Simulation summary

Calculations on rhombohedral Ti2Co4SnSi (R-3m, rhombohedral) with PBE yield an E_form of -0.50 eV per atom.

Calculations on IrCu4Zn (Cmmm) with r²SCAN yield a crystallographic density Dx of 11.55 g cm⁻³, an E_compound − E_competing phases of 44 meV per atom, a cohesive energy Ec of 4.06 eV per atom and a density of states at the Fermi level of 0.37 per eV per atom.

Calculations on rhombohedral NaSc(CO3)2 (R-3, rhombohedral) with HSE06 yield a calculated minimum vertical gap between the valence and conduction bands of 6.27 eV.

Calculations on Na2Te (Fm-3m) with r²SCAN yield a V/N of 32.0 Å3/atom. Experimentally, Na2Te (Fm-3m) has a volume of 32.60 Å³/atom (diffraction).

Calculations on cubic CsLaFeTaO6 (F-43m, cubic) with PBE yield a calculated E_gap of 0.23 eV.

Calculations on PbI2 (Pmma) with HSE06 yield a calculated minimum vertical gap between the valence and conduction bands of 2.61 eV. Measurements on PbI2 (P-3m1) find a band gap of 2.55 eV (a direct gap, at about 4 K, from the exciton series).

Calculations on tetragonal InBN2 (P-4m2, tetragonal) with PBE0 yield a calculated E_gap of 2.76 eV.

With PET-OMAD-S (machine-learned potential), we obtain for ZrWC2 (P-6m2) an elastic constant C44 of 140.3 GPa, a Poisson's ratio (Voigt–Reuss–Hill average) of 0.261, a longitudinal sound velocity vl (polycrystalline) of 6.696 km s⁻¹, a vt (polycrystal) of 3.810 km s⁻¹ and a θD from elastic constants of 563.4 K.

With r²SCAN, we obtain for Ra2Fe2OS2F2 (I4/mmm) a net magnetic moment μ of 0.00 μB per atom.

Calculations on Fe3Co7 (Amm2) (-2% biaxial strain in the (001) plane) with PBEsol yield a V/N of 10.3 Å3/atom.

Calculations on Cd2HgS3 (P3m1) with PBEsol yield a calculated minimum direct energy gap of 0.324 eV.

With PBEsol, we obtain for hexagonal SrIn2P2 (P6_3/mmc, hexagonal) (remark: doubtful: the gap is so narrow that the bands may be inverted) an average electron effective mass of 0.06 mₑ.

Calculations on chalcopyrite ZnSiAs2 with HSE06 yield a calculated E_gap of 1.75 eV. In experiments on ZnSiAs2 (I-42d), the band gap is 1.74 eV (chalcopyrite, 298 K, pseudodirect).

Calculations on monoclinic FeHPO4 (P2_1, monoclinic) with r²SCAN+U yield a largest site-resolved magnetic moment of 3.37 μB, a volume magnetization μ0M of 0.00 T and a ferromagnetic stabilization energy relative to the lowest competing magnetic order of -8.9 meV per magnetic atom.

With r²SCAN, averaged at 300 K, we obtain for monoclinic BaGa2Ge2O8 (C2/c, monoclinic) a direction-averaged hole mass of 27.91 mₑ.

With GFN1-xTB (tight binding), we obtain for white tin (Sn) (-2.4% biaxial strain in the (001) plane) a lowest zone-center optical phonon frequency (negative if imaginary) of -52.01 1/cm.

Calculations on rhombohedral GeTe with PBE yield a calculated E_gap of 0.40 eV. As measured, it has an optical gap of 0.8 eV (crystalline, approximate absorption edge, probably Burstein-shifted above the true gap).

With r²SCAN, we obtain for Zr2FeCoIr4B2 (P4/mbm) a crystallographic density Dx of 13.78 g cm⁻³, an E_compound − E_competing phases of 68 meV per atom, a cohesive energy Ec of 6.89 eV per atom and a density of states at the Fermi level of 0.35 per eV per atom.

With HSE06, we obtain for hexagonal PtTeS (P6_3/mmc, hexagonal) a calculated minimum vertical gap between the valence and conduction bands of 1.11 eV.

Calculations on half-Heusler ScNiSb (-0.5% biaxial strain in the (111) plane) with PBEsol (remark: doubtful: the gap is so narrow that the bands may be inverted) yield an average electron effective mass of 0.80 mₑ.

Calculations on monoclinic Gd2Pt12B5 (Cm, monoclinic) with r²SCAN yield an E_form of -0.62 eV per atom.

With a learned potential, quasi-harmonic to first order, on a structure that the potential relaxed and DFT didn't, we obtain for Ta5Ga3 (I4/mcm) an αL (directional avg., 300 K, ML potential) of 7.6 ppm/K, a mean linear thermal expansion coefficient from 300 to 1000 K predicted by a machine-learning potential of 7.8 ppm/K, a Grüneisen parameter γ at 300 K (MLIP) of 1.79, a thermal pressure coefficient at 300 K from a machine-learning potential of 4.24 MPa/K, an αa(300 K) from a machine-learned interatomic potential of 6.1 ppm/K and a linear thermal expansion coefficient along the b axis at 300 K from a machine-learned potential of 6.1 ppm/K.

Calculations on Rb2OsO4 (Amm2) with r²SCAN yield a calculated minimum vertical gap between the valence and conduction bands of 1.33 eV.

With DD-r²SCANH, we obtain for tetragonal K2MgCl4 (I4/mmm, tetragonal) a calculated E_gap of 8.54 eV.